First-principles data

## AlScSi in Cmcm
hybrid DFT (HSE06) results
volume per atom: 17.2 Å³ per atom

## Co₂SrO₄ in P2₁/m
r2SCAN+U results
crystal density: 5.79 g/cm^3

## manganese thiophosphate in C2/m, after r2SCAN+rVV10 structural relaxation
r2SCAN0 results
calculated E_g: 4.02 eV
lab value: band gap 2.94 eV (layered MPS3 structure, 5 K, optical)

## Ti₂N₂S in P3̄m1
DFT (r2SCAN) results
modulus of elasticity in shear: 87.0 GPa
Young's modulus (Y): 225 GPa
Poisson's coefficient ν: 0.29
crystal density: 4.28 g/cm^3
bulk modulus B: 181 GPa
universal anisotropy index A^U: 0.66

## plumbous oxide in Imm2, biaxial ε_∥ = -0.8%, (001) plane
DFT-PBEsol results
strain-induced change in total energy: 0.607 meV/atom
average in-plane stress (tensile positive): -0.635 GPa

## spinel V₂CuS₄
DFT (r2SCAN) results
PDOS(E_F) of copper 3d orbitals per eV per atom of Cu: 0.22
PDOS(E_F) of vanadium 3d orbitals per eV per atom of V: 1.27
PDOS(E_F) of sulfur 3p orbitals per eV per atom of S: 0.22

## B2 caesium iodide
DFT-PBE results
orientation-averaged shear modulus G: 5.48 GPa
isotropic modulus of elasticity E: 13.9 GPa
Poisson's ratio of a randomly oriented polycrystal: 0.266
elastic tensor component C11: 21.2 GPa
elastic tensor component C12: 4.2 GPa
elastic tensor component C13: 4.2 GPa
lab value: shear modulus 7.3 GPa (CsCl type), Young's modulus 18 GPa (cubic, 293 K, polycrystal average from single-crystal data), Poisson's ratio 0.27 (cubic, polycrystal, 293 K), C11 24.6 GPa (B2, single crystal, 298 K), C12 6.6 GPa (293 K)

## PuMn₂O₆ in Pnnm
r2SCAN+U results
modulus of the Mn atomic spin moment with SO coupling: 3.38 μB
modulus of the Pu atomic spin moment with SO coupling: 1.87 μB
net spin magnetisation including spin-orbit coupling: 9.89 μB per formula unit

## CuC10N2H6Br6 in P-1
r2SCAN+rVV10 results
magnetic moment at the Cu site: 0.54 μB
magnetic moment at the N site: 0.05 μB

## Mo₃Fe₂AgO₁₂ in P1̄, (100)-oriented surface, top layer O, then O and Ag
r2SCAN+U results
specific surface energy: 0.39 J m-2

## ordered ZnSe₀.₂₅S₀.₇₅ in R3m, V_Se, in the growth environment that most promotes this defect
r2SCAN with HSE06 band edges results
remark: further charges may be stable
formation energy at the VBM for charge state +2: -0.46 eV
formation energy at the VBM for charge state +1: 1.03 eV
formation energy at the VBM for charge state 0: 1.50 eV
formation energy at the VBM for charge state -1: 3.98 eV
formation energy at the VBM for charge state -2: 6.28 eV

## MgAl2Se4 in R-3m
r2SCAN+rVV10 shifted to the HSE06 gap results
calculated absorption edge offset above E_g: 1.08 eV
direct absorption edge (α = 10 μm⁻¹): 4.19 eV
α_direct at λ = 589 nm: 0.13 per μm
ideal PCE at 0.5 μm absorber thickness (direct transitions only): 8.0 %

## Be₄FrAs₃ in P4/mmm
DFT (r2SCAN) results
average electron effective mass: 0.37 m0

## Aurivillius-phase W₂Bi₂O₉ in Pbcn, V_Bi
r2SCAN with HSE06 band edges results
remark: further charges may be stable
ε(3+/2+) − E_v: 0.56 eV
E_c − ε(3+/2+): 3.00 eV
ε(2+/+) − E_v: 0.90 eV
E_c − ε(2+/+): 2.67 eV
ε(+/3−) − E_v: 1.29 eV
E_c − ε(+/3−): 2.28 eV

## Cr₄ZnCuS₈ in F4̄3m, absolute temperature 300 K
DFT (r2SCAN) results
median mean free path (MFP) of heat-conducting phonons: 170 nm
median speed of heat-carrying phonons: 3.0 km/s
median τ of heat-carrying phonons: 52 ps

## MoW2N6 in C222, at 1.5 GPa
DFT (r2SCAN) results
lowest ω_opt(Γ) (< 0 if imaginary): -43.89 cm^-1

## In₃Hg₂Ag₃Te₈ in P4̄
r2SCAN+rVV10 shifted to the HSE06 gap results
n_∞: 3.17
high-frequency relative permittivity: 10.1
n at 589 nm: 3.64
long-wavelength birefringence: 0.002
optical birefringence at 589 nm: 0.048
direct absorption edge (α = 1 μm⁻¹): 0.77 eV

## V8Ga3 in C2/m
DFT (r2SCAN) results
shortest V–V distance: 2.50 Å
V–Ga nearest-neighbor distance: 2.63 Å

## PbLaO₂Cl in P2₁/m
DFT (r2SCAN) results
unit-cell parameter a: 6.970 Å
length of lattice vector b: 4.098 Å
c-axis lattice parameter: 8.364 Å

## Sr4Al6WO16 in I-4
hybrid DFT (HSE06) results
calculated E_g: 5.22 eV

## Ca3Ga4O9 in Cmm2, neutral Ga vacancy, site 8f at 0.11 0.09 0.51, Ga-rich
DFT (r2SCAN) results
defect formation enthalpy ΔH_f: 7.58 eV

## GaCo₆Fe in P6̄m2
DFT (r2SCAN) results
saturation magnetisation μ_0M_s: 1.70 T
spin polarization P at the Fermi energy: -66 %

## ZnYPO in P4/nmm
DFT (r2SCAN) results
E_form: -2.05 eV per atom

## Ta5RhIr4 in P4/mmm
DFT (r2SCAN) results
C11: 459 GPa
C12: 175 GPa
C13: 210 GPa
C33: 484 GPa
C44: 135 GPa
C66: 50.7 GPa

## Ca₄NF₅ in Immm, n-type conduction
r2SCAN with spin–orbit coupling results
absolute Seebeck coefficient S(T = 600 K) at doping level N = 1e+18 cm⁻³: -509 μV/K
absolute Seebeck coefficient S(T = 600 K) at doping level N = 1e+19 cm⁻³: -313 μV/K
absolute Seebeck coefficient S(T = 600 K) at doping level N = 1e+20 cm⁻³: -136 μV/K

## Cd₂PbBr₆ in R3̄m
r2SCAN+rVV10 results
modulus of elasticity in shear: 9 GPa
Young's modulus (Y): 23 GPa

## ordered AlP₀.₅Sb₀.₅ in I4̄2d, Sn_Sb, 1-in-16 replacement
DFT-PBEsol results
remark: doubtful: the moment doesn't fit the electron count, so bands are partly filled on this k-mesh
total magnetic moment per cell: 0.746 μB
maximum site-projected spin moment: 0.105 μB

## P42/mnm MoO2(100) on Fm-3m SrO(100)
r2SCAN+rVV10 results
minimum distance across the interface d_min: 2.75 Å
interfacial dipole shift: 2.38 eV

## L12 Rh₃Hf
DFT (r2SCAN) results
ratio of absorption cross-section to particle volume for a small sphere suspended in water at wavelengths of 400 to 700 nm: 12 μm²/μm³
ratio of absorption cross-section to particle volume for a small sphere suspended in water at wavelengths of 700 to 1350 nm: 3.4 μm²/μm³

## Cd₂Na₁₄O₉ in P3̄, Cdᵢ, in the growth environment that most promotes this defect
r2SCAN with HSE06 band edges results
remark: further charges may be stable
formation energy at the VBM for charge state 0: 2.58 eV

## VMnPt4Al2 in P4mm, +0.75% shear strain between [100] and [001]
PBEsol+DMFT results
largest long-lived d-shell local moment in the paramagnetic state: 3.615 μB
largest equal-time local magnetic moment of any d shell: 3.754 μB

## LaZn2Ge2 in C2/m
DFT-PBEsol results
E_form: -0.50 eV per atom